First-principles data

Ta2Pd9Al (space group P4/mmm, tetragonal) by r2SCAN -> maximum ρλ over the transport axes 39.9 ×10⁻¹⁶ Ω m²
AlTaS4 (space group P2/m, monoclinic), p-type conduction by r2SCAN+SOC (remark: The undoped crystal's own electrons and holes change the coefficient by 10 μV/K or more up to 10¹⁸ per cm³ at 300 K, up to 10²⁰ at 600 K and up to 10²⁰ at 900 K, and the second set's often at heavier doping and lower temperature too. Those values, of which some even have their sign reversed, hang on the gap, and on giving electrons and holes the same relaxation time. r2SCAN usually makes a gap too narrow. HSE06 gives these bands a gap of 0.55 eV) -> Seebeck coefficient at room temperature and a carrier concentration of 1e+18 cm⁻³ 218 uV/K, Seebeck coefficient at room temperature and a carrier concentration of 1e+19 cm⁻³ 288 uV/K, Seebeck coefficient at room temperature and a carrier concentration of 1e+20 cm⁻³ 149 uV/K, Seebeck coefficient at room temperature and a carrier concentration of 1e+21 cm⁻³ 61 uV/K
C6H12Br2N4NiO2 (space group P2_1/c, monoclinic) by r2SCAN+rVV10 -> total magnetic moment per atom 0.00 μB per atom
ScCrN2 (space group R-3m, rhombohedral), calculated at 300 K by r2SCAN -> force from third-order IFCs as % of that from second-order IFCs at classical thermal displacements 11, percent of heat-carrying phonon scattering due to four-phonon processes 4, coherence contribution to lattice thermal conductivity in percent 0.00
Yb3SiO (space group Pnma, orthorhombic) by r2SCAN -> avg. Bader charge (Yb) 1.27 e, avg. Bader charge (Si) -2.30 e, avg. Bader charge (O) -1.50 e
ErWO4Cl (space group C2/m) by r2SCAN shifted to the HSE06 gap -> refractive index at 589 nm for light polarized along b 1.87, principal refractive index at 589 nm (axis inclined 5° to c) 1.96, refractive index at 589 nm nearly normal to the bc plane 1.97
CdBi2O (space group Pmna, orthorhombic), wavelength: 633, thickness: 10 by r2SCAN, for the best-conducting or the mean polarisation (remark: above a zero of ε1 at 5.35 eV that is too damped to count) -> energy ħω_pl of the lowest plasma resonance (highest-conductivity or mean polarisation) 10.56 eV
Mg4ZrN4 (space group P-1, triclinic), Al replacing Mg, Wyckoff site 2i, x = 0.26, y = 0.74, z = 0.5 by HSE06 -> (0/+1) level relative to the valence band maximum 2.38 eV, (0/+1) level's depth below the conduction band minimum 0.03 eV
RbCO2N5 (space group Cc) by r2SCAN -> compression modulus 15 GPa
RbHgFe2Br8 (space group P-1, triclinic) by r2SCAN+U+rVV10 -> E_hull 70 meV/atom, theoretical density 4.30 g/cm^3, formation energy with SOC -0.845 eV atom⁻¹
GePN3 (space group P21) by r2SCAN (remark: signs depend on the cell's orientation) -> electrooptic constant r41 0.32 pm/V, electrooptic constant r52 0.11 pm/V
Y2MnS4 (space group Fd-3m, cubic) by r2SCAN -> averaged Y self-IFC 144 N/m, averaged Mn self-IFC 83 N/m, averaged S self-IFC 107 N/m
CsZr12Ge12Sb8Te4 (space group Fmmm) by r2SCAN+rVV10 -> E_f -0.75 eV atom⁻¹
Al2H3F3 (space group R32, rhombohedral) by r2SCAN -> total magnetic moment per atom 0.00 μB per atom
ZrRhGa (space group Pnma, orthorhombic) by r2SCAN -> maximum ρλ over the transport axes 26.2 ×10⁻¹⁶ Ω m²
Bi4W2O11Te (space group P2/c, monoclinic) by r2SCANh -> atomic volume 15.4 Å^3/atom
Hf4NbIn3 (space group P4/mmm) by r2SCAN -> L* value 78, a* (CIELAB colour) 1, b* coordinate in CIELAB colour space 1, C* 2
YbCd6 (space group I23, cubic) by RPBE -> unit-cell edge length a 16.113 Å; vs observed: a = 15.638 Å (diffraction)
CoFeAlO4 (space group P4_1, tetragonal) by r2SCAN+U -> electron mass m* in the basal (ab) plane 14 m_e, electron effective mass m_e* along the c direction 13 m_e
Pt3Pd on amorphous ZrO2 by r2SCAN (remark: a learned potential made the glass; this method failed a lab check: effective work function on HfO₂) -> effective work function (EWF) 5.09 eV
m-zirconia, Mg replacing Zr by HSE06 (remark: the host may rearrange around Mg_Zr(+2)) -> spin magnetic moment in the +2 charge state 2 μB
CaAg7F12 (space group Immm, orthorhombic) by r2SCAN -> electronic DOS at the Fermi energy 0.19 per eV per atom
monoclinic Ir4Si5 (001) on top of tetragonal Cu2CdSiTe4 (001) by r2SCAN+rVV10 -> shortest distance across the interface 2.37 Å, interface dipole (ID) 0.783 eV
LiNbO3-type zinc metastannate (space group R3c, rhombohedral), Re replacing Zn, sublattice concentration 1/8 by MACE-MPA-0+D3(BJ) (machine-learned potential) -> ΔE_sub 3.23 eV
ScBiS3 (space group R3c, rhombohedral), -1% (0001) biaxial strain by HSE06 -> unit-cell edge length a 6.759 Å, c-axis length 18.00 Å, theoretical density 4.900 g/cm^3, average nearest-neighbor distance 2.588 Å, minimum distance from Bi to its nearest neighbors 2.748 Å, d_max from Bi to its first coordination shell 2.849 Å
Sr3CaSe8 (space group P2), +2.4% uniaxial strain along [001] by HSE06 -> calculated electronic band gap 1.44 eV
BaGa2Al2 (space group I4/mmm, tetragonal) by r2SCAN -> absorption cross section per particle volume (C_abs/V) for a small sphere immersed in water, 400 to 700 nm 10 μm²/μm³, absorption cross section per particle volume (C_abs/V) for a small sphere immersed in water, 700 to 1350 nm 4.8 μm²/μm³
Ca2InN (space group Cmcm, orthorhombic) by r2SCAN -> electronic DOS at the Fermi energy 0.28 per eV per atom
C26H48Cl2P2Pd (space group P1, triclinic) by r2SCAN+rVV10 shifted to the HSE06 gap -> long-wavelength refractive index 1.71, high-frequency dielectric constant 2.91, refractive index at 589 nm 1.73, Δn(λ → ∞) 0.068, optical anisotropy Δn (589 nm) 0.081, Abbe number V_d 38
Cu2BeGeS4 (space group I-42m, tetragonal) by r2SCANh -> total magnetic moment per atom 0.00 μB per atom
CaCu2Ga3 (space group P6/mmm, hexagonal) by HSE06 -> density of states N(E) averaged over approximately E_F ± 0.2 eV 0.247 states/eV per atom
LiTl4Ni4O12 (space group P1, triclinic) by r2SCAN+U -> occupation n_6s per Tl atom 0.8, occupied Tl 6s band centre relative to the VBM -5.61 eV, occupation n_6p per Tl atom 0.7, occupied Tl 6p band centre relative to the VBM -3.54 eV, occupation n_3d per Ni atom 8.1, occupied Ni 3d band centre relative to the VBM -3.50 eV